Calculated properties

At the PET-OMat-S (machine-learned potential) level, 2H-Ag shows a lowest q = 0 optical phonon frequency ν_opt (minus sign if imaginary) of 65.78 1/cm.

At the PBEsol level, trigonal SiC (P3m1) shows a lowest q = 0 optical phonon frequency ν_opt (minus sign if imaginary) of 163.2 1/cm, an average lattice thermal conductivity at 300 K of 402.5 W m-1 K-1, a lattice thermal conductivity perpendicular to the c axis at 300 K of 434.9 W m-1 K-1, a lattice thermal conductivity parallel to c (300 K) of 337.9 W m-1 K-1 and an average lattice thermal conductivity of the isotopically pure crystal at 300 K of 454.8 W m-1 K-1. Experimentally, SiC (6H, P63mc) has a thermal conductivity of 4.9 W/(cm K) (300 K), a thermal conductivity of 4.9 W/(cm K) (in the basal plane, 298 K) and a thermal conductivity of 273 W/(m K) (single crystal, along c, 300 K, semi-insulating).

At the PBEsol level, tetragonal InBN₂ (P4̄m2) shows a lowest q = 0 optical phonon frequency ν_opt (minus sign if imaginary) of 242.5 1/cm.

At the r²SCAN level, trigonal HfMoN (P3m1) shows a lowest q = 0 optical phonon frequency ν_opt (minus sign if imaginary) of 128.8 1/cm.

At the PET-OMat-S (machine-learned potential) level, rhombohedral ordered MgS₀.₂Te₀.₈ (R3m) shows a lowest q = 0 optical phonon frequency ν_opt (minus sign if imaginary) of 25.25 1/cm.

At the MACE-MPA-0 (machine-learned potential) level, orthorhombic ZrMo₇Si₈ (Pmmm) (remark: doubtful: it relaxed to a cell whose proportions differ from the given one's by over 8%) shows a lowest q = 0 optical phonon frequency ν_opt (minus sign if imaginary) of -166.3 1/cm.

According to PBEsol, rhombohedral CsBrF₆ (R3̄) has a lowest q = 0 optical phonon frequency ν_opt (minus sign if imaginary) of 42.39 1/cm.

At the PBEsol level, TaNbGe (P3m1) shows a lowest q = 0 optical phonon frequency ν_opt (minus sign if imaginary) of 133.2 1/cm, a phonon-limited basal-plane resistivity at 300 K of 27.44 μΩ-cm, a c-axis electron-phonon resistivity at 300 K of 28.10 μΩ-cm, an e-ph coupling constant of 0.571 and an electron mean free path λ (300 K) of 6.081 nm.

At the MEAM (force field) level, fluorite-type PtAl2 (Fm-3m) (+4.5% biaxial strain in the (110) plane) shows a lowest q = 0 optical phonon frequency ν_opt (minus sign if imaginary) of 324.2 1/cm.

According to PET-MAD-S 1.6 (machine-learned potential), a two-dimensional (2D) nanosheet of NiO₂ (-1.5% equibiaxial in-plane strain) has a lowest q = 0 optical phonon frequency ν_opt (minus sign if imaginary) of 533.1 1/cm.

According to optB88-vdW, a two-dimensional (2D) nanosheet of SnSeTe (same cell size and shape as MoSeTe) has a lowest q = 0 optical phonon frequency ν_opt (minus sign if imaginary) of 25.26 1/cm.

At the PBEsol level, rhombohedral Al₄C₃ (under biaxial strain of +0.5% in the (0001) plane) shows a lowest q = 0 optical phonon frequency ν_opt (minus sign if imaginary) of 168.1 1/cm, an average high-frequency dielectric constant of 8.145 and a mean long-wavelength refractive index of 2.854. In experiments on unstrained Al4C3 (hexagonal, R-3m), the refractive index is 2.7 (at 589 nm).

According to PBEsol, tetragonal YPS₄ (I4̄) has a lowest q = 0 optical phonon frequency ν_opt (minus sign if imaginary) of 83.72 1/cm.

According to SevenNet-l3i5 (machine-learned potential), SnAl2C2 (P-3m1) has a lowest q = 0 optical phonon frequency ν_opt (minus sign if imaginary) of -148.5 1/cm.

At the PBEsol level, tetragonal BaO₂ (I4/mmm) (at p = 5 GPa) shows a lowest q = 0 optical phonon frequency ν_opt (minus sign if imaginary) of 193.2 1/cm, an average lattice thermal conductivity at 300 K of 6.752 W m-1 K-1, a lattice thermal conductivity perpendicular to the c axis at 300 K of 6.910 W m-1 K-1, a lattice thermal conductivity parallel to c (300 K) of 6.435 W m-1 K-1 and an average lattice thermal conductivity of the isotopically pure crystal at 300 K of 6.777 W m-1 K-1.

According to PBEsol, tetragonal MgZn₂S₃ (I4̄m2) has a lowest q = 0 optical phonon frequency ν_opt (minus sign if imaginary) of 84.64 1/cm, an average lattice thermal conductivity at 300 K of 15.34 W m-1 K-1, a lattice thermal conductivity perpendicular to the c axis at 300 K of 17.07 W m-1 K-1 and an average lattice thermal conductivity of the isotopically pure crystal at 300 K of 15.94 W m-1 K-1.

According to PBEsol, cubic PtCu₃ (Pm3̄m) (uniaxial [001] strain of +2.4%, laterally clamped) has a lowest q = 0 optical phonon frequency ν_opt (minus sign if imaginary) of 133.0 1/cm.

At the SevenNet-l3i5 (machine-learned potential) level, tetragonal WGeTa (I4mm) shows a lowest q = 0 optical phonon frequency ν_opt (minus sign if imaginary) of 91.95 1/cm.

At the PBEsol level, HfNiSn half-Heusler (at p = 8 GPa) shows a lowest q = 0 optical phonon frequency ν_opt (minus sign if imaginary) of 188.8 1/cm, an average lattice thermal conductivity at 300 K of 24.11 W m-1 K-1 and an average lattice thermal conductivity of the isotopically pure crystal at 300 K of 25.02 W m-1 K-1. In the lab, HfNiSn (F-43m) at ambient pressure shows a thermal conductivity of 6.7 W/(m K) (300 K).

According to PBEsol, Ga2AlP2As (Cm) has a lowest q = 0 optical phonon frequency ν_opt (minus sign if imaginary) of 87.89 1/cm, an average high-frequency dielectric constant of 10.49, an average lattice thermal conductivity at 300 K of 29.63 W m-1 K-1, an average lattice thermal conductivity of the isotopically pure crystal at 300 K of 30.22 W m-1 K-1 and a mean long-wavelength refractive index of 3.239.

At the rigid-ion Morse (force field) level, rutile SnO₂ (uniaxial strain ε = -1% along [001]) shows a lowest q = 0 optical phonon frequency ν_opt (minus sign if imaginary) of 170.6 1/cm.

According to PET-MAD-S 1.6 (machine-learned potential), trigonal CdHgZnS₃ (P3m1) has a lowest q = 0 optical phonon frequency ν_opt (minus sign if imaginary) of 27.58 1/cm.

At the PBE level, fluorite-type PtGa₂ (Fm3̄m) (+3.38% shear, axes [110] and [001]) shows a lowest q = 0 optical phonon frequency ν_opt (minus sign if imaginary) of 151.9 1/cm.

At the PET-OMat-S+D3(BJ) (machine-learned potential) level, orthorhombic GaScAlN₃ (Imm2) shows a lowest q = 0 optical phonon frequency ν_opt (minus sign if imaginary) of 138.5 1/cm.